First-principles data

1. Ba2FeTaO6 in Fm-3m: r2SCAN+U logarithmic volume derivative of the magnetic moment 0.04, B 168 GPa
2. Cu2TaF8 in P-3m1: r2SCAN meta-GGA logarithmic volume derivative of the magnetic moment -0.19, B 63.3 GPa
3. tetragonal MnRuRh₄ in P4/mmm, #123: r2SCAN meta-GGA logarithmic volume derivative of the magnetic moment 1.26, B 241 GPa
4. Y3Fe8Al in R3m: r2SCAN meta-GGA logarithmic volume derivative of the magnetic moment 0.91, B 95.7 GPa
5. tetragonal Ca₂CoRu₃Ge₄ in P4̄m2, #115: r2SCAN meta-GGA logarithmic volume derivative of the magnetic moment 9.41, B 107 GPa
6. tetragonal Ti₅Mn₄Co in P4/mmm, #123: r2SCAN meta-GGA logarithmic volume derivative of the magnetic moment 4.71, B 119 GPa
7. tetragonal Cu₄NiS₄ in I4̄2m, #121: r2SCAN meta-GGA logarithmic volume derivative of the magnetic moment 2.94, B 86.3 GPa
8. TiAgIn2 in P4/mmm: r2SCAN meta-GGA logarithmic volume derivative of the magnetic moment 3.25, B 87.4 GPa
9. orthorhombic VCr₂Ir₃ in Cmmm, #65: r2SCAN meta-GGA logarithmic volume derivative of the magnetic moment 1.50, B 258 GPa
10. tetragonal Ti₅CrRh₄ in P4/mmm, #123: r2SCAN meta-GGA logarithmic volume derivative of the magnetic moment 6.70, B 187 GPa
11. trigonal CoPt₂O₆ in P3̄1m, #162: r2SCAN+U logarithmic volume derivative of the magnetic moment 0.02, B 150 GPa
12. orthorhombic Sc₄ZrAl in Cmmm, #65: r2SCAN meta-GGA logarithmic volume derivative of the magnetic moment 3.74, B 66.8 GPa
13. tetragonal HfMnRu₂ in P4/mmm, #123: r2SCAN meta-GGA logarithmic volume derivative of the magnetic moment 0.71, B 201 GPa
14. tetragonal CrPt₆Au in P4/mmm, #123: r2SCAN meta-GGA logarithmic volume derivative of the magnetic moment 0.95, B 236 GPa
15. tetragonal Ce₂Ni₅C₃ in P4/mbm, #127: r2SCAN meta-GGA logarithmic volume derivative of the magnetic moment 1.52, B 146 GPa
16. cubic Ag₃Mg₄F₁₂ in Im3̄, #204: r2SCAN meta-GGA logarithmic volume derivative of the magnetic moment 0.05, B 92.2 GPa
17. monoclinic Sr₈ZnAl₂ in C2/m, #12: r2SCAN meta-GGA logarithmic volume derivative of the magnetic moment 1.21, B 17.8 GPa
18. FePtAl2 in Fm-3m: r2SCAN meta-GGA logarithmic volume derivative of the magnetic moment 3.31, B 153 GPa
19. tetragonal RhPt₆Cu in P4/mmm, #123: r2SCAN meta-GGA logarithmic volume derivative of the magnetic moment 2.72, B 253 GPa
20. cubic Cr₂CoGe in F4̄3m, #216: r2SCAN meta-GGA logarithmic volume derivative of the magnetic moment 1.46, B 130 GPa
21. monoclinic SrLa₇Cu₄Sn₄O₂₄ in Pm, #6: r2SCAN meta-GGA logarithmic volume derivative of the magnetic moment 0.19, B 144 GPa
22. C36 TaCo₂: r2SCAN meta-GGA logarithmic volume derivative of the magnetic moment 3.20, B 188 GPa
23. orthorhombic MgFe₂Al₁₀ in Cmcm, #63: r2SCAN meta-GGA logarithmic volume derivative of the magnetic moment 6.46, B 94.4 GPa
24. tetragonal Mn₂RhPt in I4/mmm, #139: r2SCAN meta-GGA logarithmic volume derivative of the magnetic moment 0.63, B 164 GPa
25. monoclinic Ba₈InGe₂ in C2/m, #12: r2SCAN meta-GGA logarithmic volume derivative of the magnetic moment 0.39, B 16.1 GPa
26. AgCu2SiS4 in I-42m: r2SCAN meta-GGA logarithmic volume derivative of the magnetic moment 8.44, B 79.2 GPa
27. hexagonal V₄SnC₂As in P6̄m2, #187: r2SCAN meta-GGA logarithmic volume derivative of the magnetic moment 8.40, B 168 GPa
28. Ba4Y2Cu7O15 in Cmmm: r2SCAN meta-GGA logarithmic volume derivative of the magnetic moment 0.48, B 117 GPa
29. FeCoPt6 in P4/mmm: r2SCAN meta-GGA logarithmic volume derivative of the magnetic moment 0.38, B 247 GPa
30. Ta3VSe8 in R-3m: r2SCAN+rVV10 logarithmic volume derivative of the magnetic moment 0.36, B 31.9 GPa
31. AlB2-type MnB2 in P6/mmm: r2SCAN meta-GGA logarithmic volume derivative of the magnetic moment 1.18, B 188 GPa [experiment: bulk modulus = 169.9 GPa (powder, X-ray diffraction in a diamond anvil cell)]
32. tetragonal Nb₁₄WMn in P4/mmm, #123: r2SCAN meta-GGA logarithmic volume derivative of the magnetic moment 1.26, B 171 GPa